DFT results

Compound & Space group & System & Functional & Remark & Result & expt. \\
\hline
Na3H2F & P-3m1 & - & DFT-PBEsol & - & lowest ω_opt(Γ) (< 0 if imaginary) 106.7 cm^-1; average high-frequency dielectric constant 2.713; long-wavelength refractive index n∞ averaged over polarisation directions 1.647; birefringence (ne − no) -0.055 & - \\
tetradymite-type Sb2SeTe2 & - & - & rVV10 & - & bulk modulus K 35 GPa & bulk modulus = 44 GPa (powder, high-pressure X-ray diffraction) \\
ZrTaMo2S8 (zirconium tantalum molybdenum sulfide) & Pmm2 & - & r²SCAN+rVV10 & - & density of states N(E) averaged over approximately EF ± 0.4 eV 0.469 states/eV per atom & - \\
Pt2B (platinum boride) & P6_3/mmc & +0.75% (0001) biaxial strain & PET-OMat-S (machine-learned potential) & without LO-TO splitting & highest Γ-point phonon frequency 454 cm^-1 & - \\
BaTiF6 (barium titanium fluoride) & R-3m & Al at the Ti position (Al_{Ti}) & r²SCAN with HSE06 band edges & further charges may be stable & N_unpaired (q = 0) 1; N_unpaired (q = -1) 0.00 & - \\
Y3Rh9Zn3Si2 (yttrium rhodium zinc silicide) & P-62m & - & DFT-r2SCAN & - & principal EFG component Vzz at the Si site -1.19 ×10²¹ V/m²; η of the EFG at Si 0.00 & - \\
Sr2MnWO6 (strontium manganese tungsten oxide) & C2/m & - & r²SCAN+U & - & calculated direct gap Eg^dir 2.21 eV; calculated band gap including spin-orbit coupling 2.16 eV & - \\
Ba2Ac2Mn4O11 (barium actinium manganese oxide) & Cmmm & - & r²SCAN+U & - & energy above hull (E_hull) 0.0 meV/atom; theoretical density 7.34 g/cm^3; formation energy with SOC -2.810 eV atom⁻¹ & - \\
Ni2ZnIn2 & P-3m1 & - & DFT-r2SCAN & - & In 5p orbital occupancy per atom 2.4; DOS-weighted average of E − EF over occupied In 5p states -3.46 eV & - \\
Mg2CoRh5B2 (magnesium cobalt rhodium boride) & P4/mbm & - & DFT-r2SCAN & - & theoretical density 8.50 g/cm^3; energy above the convex hull of competing phases -48 meV/atom; cohesive energy per atom 5.29 eV atom⁻¹; DOS(EF) 0.43 per eV per atom & - \\
MgTeO3 & Pnma & - & DFT-r2SCAN & - & principal EFG component Vzz at the Mg site 1.37 ×10²¹ V/m²; η of the EFG at Mg 0.16; Mg NQCC (absolute value) 6.57 MHz; position of the highest-frequency peak in the magnesium NQR spectrum 1.96 MHz; principal EFG component Vzz at the Te site -43.0 ×10²¹ V/m²; η of the EFG at Te 0.24 & - \\
K2CAs2 & I4/mmm & - & DFT-PBEsol & doubtful & cell volume per atom 40.1 Å³ per atom & - \\
Ca2Ag3AsO6 & C2/m & - & DFT-r2SCAN & - & mean longitudinal optical phonon energy 66 meV & - \\
ordered Cd0.5Zn0.5Te & P-4m2 & +2% strain applied along the [110] axis & AM05 & - & harmonic mean of the directional hole effective masses 0.170 m₀ & - \\
C16H11NOS2 & P-1 & - & r²SCAN + spin-orbit coupling & - & spin splitting of the valence band 0.00 meV; valence-band linear Rashba/Dresselhaus spin-splitting coefficient 0.00 eV Å; spin-orbit-induced spin splitting in the conduction band 0.00 meV; linear spin-splitting coefficient of the conduction band 0.00 eV Å & - \\
low-temperature 4H-MnSrO3 & - & - & DFT-HSE06 & - & net magnetization 0.00 Bohr magnetons per atom & - \\
RbSn2Br5 (rubidium tin bromide) & I4/mcm & Sn vacancy (V_{Sn}) & DFT-HSE06 & further charges may be stable & (0/−2) defect level above the top of the valence band 1.04 eV; (0/−2) defect level below the bottom of the conduction band 1.99 eV & - \\
I4/mmm Ba2HfS4(110) on I4/mmm Ba2ZrS4(110), fit 2 & - & - & r²SCAN+rVV10 with HSE06 band edges & - & VBO (Ba2HfS4 relative to Ba2ZrS4) -0.0380 eV; CBO (Ba2HfS4 relative to Ba2ZrS4) 0.223 eV & - \\
RbPuSn2F8 & P2/m & - & DFT-HSE06 & - & calculated VBM–CBM gap 3.62 eV & - \\
C26H18I2N2Pd & P-1 & - & r²SCAN+rVV10 shifted to the HSE06 gap & - & RI (long-wavelength limit) 2.06; ε∞ 4.24; refractive index at 589 nm 2.24; zero-frequency electronic birefringence Δn(0) 0.432; Δn(589 nm) 0.480; E_onset (direct absorption, α = 1/μm) 2.68 eV & - \\
ZnMnTi2O6 (zinc manganese titanium oxide) & R3 & - & DFT-HSE06 & - & calculated direct gap Eg^dir 3.30 eV & - \\
CdZn4S5 & P3m1 & Al on Zn's site, site 1b at 1/3 2/3 0.7, in the growth that favours it most & r²SCAN with HSE06 band edges & - & energy of defect formation with the Fermi level at the gap centre -0.18 eV & - \\
ScMgAu2Si2 (scandium magnesium gold silicide) & P-6m2 & (10-10) face, top layer Mg (out of ScMg), then 2 Au and, on the other side, top layer Sc (out of ScMg), then 2 Si & DFT-r2SCAN & - & surface energy averaged over both terminations 1.32 J/m^2; azimuthally averaged mean surface stress (tensile > 0) -0.8 N/m & - \\
Ag2SnSe3 (silver tin selenide) & Imm2 & - & r²SCAN + spin-orbit coupling & The undoped crystal's own electrons and holes change the coefficient by 10 μV/K or more up to 10²⁰ per cm³ at 300 K, up to 10²⁰ at 600 K and up to 10²⁰ at 900 K, and the second set's often at heavier doping and lower temperature too. Those values, of which some even have their sign reversed, hang on the overlap, and on giving electrons and holes the same relaxation time. r2SCAN can close a real gap & thermoelectric power of the undoped crystal parallel to the c axis at 300 K -39 uV/K; thermoelectric power of the undoped crystal parallel to the c axis at 600 K -42 uV/K; thermoelectric power of the undoped crystal parallel to the c axis at 900 K -27 uV/K & - \\
δ-SnAu & - & - & PBEsol + spin-orbit coupling & - & room-temperature resistivity 12.0 μΩ cm & resistivity = 11.1 μΩ cm (298 K) \\
HfBa2Se2S2 & I4/mmm & N at the Se position (N_{Se}) & r²SCAN+rVV10 with HSE06 band edges & further charges may be stable & zero-phonon line for electron capture in charge state 0 0.84 eV; dFC (electron capture, initial charge state 0) 0.42 eV; average phonon energy for electron capture in charge state 0 22 meV; lower-bound Huang-Rhys factor for capture of an electron by the defect with charge 0 18.9; configuration-coordinate crossing-point barrier for electron capture by the 0 charge state 0.10 eV; emission maximum assuming radiative electron capture by a center of charge 0 0.42 eV & - \\
CoGaGe & P4/nmm & +2.4% biaxial strain in the (001) plane & rSCAN & - & density of states N(E) averaged over approximately EF ± 0.2 eV 0.324 states/eV per atom; spin polarisation of the electronic states near the Fermi level 7.26 %; max. atomic spin moment ms 0.769 μB & - \\
Ga2AlAs3 (gallium aluminum arsenide) & C2 & - & PET-OMAD-S+D3(BJ) (machine-learned potential) & - & ΔEf -0.29 eV atom⁻¹ & - \\
K4Au6S5 (potassium gold sulfide) & P-62c & - & r²SCAN+rVV10 and r²SCAN & - & position of the strongest infrared absorption band 150 cm^-1; integrated molar absorption coefficient of the strongest IR band 187 km/mol; IR intensity summed over all modes 1242 km/mol; highest polar LO phonon frequency 350 cm^-1 & - \\
wurtzite GaN & P63mc & Li on Ga's site next to Li on Ga's site & DFT-HSE06 & Li_Ga–Li_Ga(-4) may not be converged & defect magnetic moment μ in the q = -4 state 0 μB & - \\
intermetallic Sc5Pd2Pt & I4/mcm & - & DFT-r2SCAN & - & total ms (with SOC) 0.54 μB per formula unit & - \\
ordered MgIn4.5Ga0.5 & P4/mmm & Zn at the Mg position (Zn_{Mg}), substituted fraction x = 1/4 & DFT-r2SCAN & - & cell parameter a 4.572 Å; c lattice constant 13.84 Å; avg. dopant–NN distance (12 neighbors) 3.210 Å; atomic volume change ΔΩ/Ω0 -0.662 % & - \\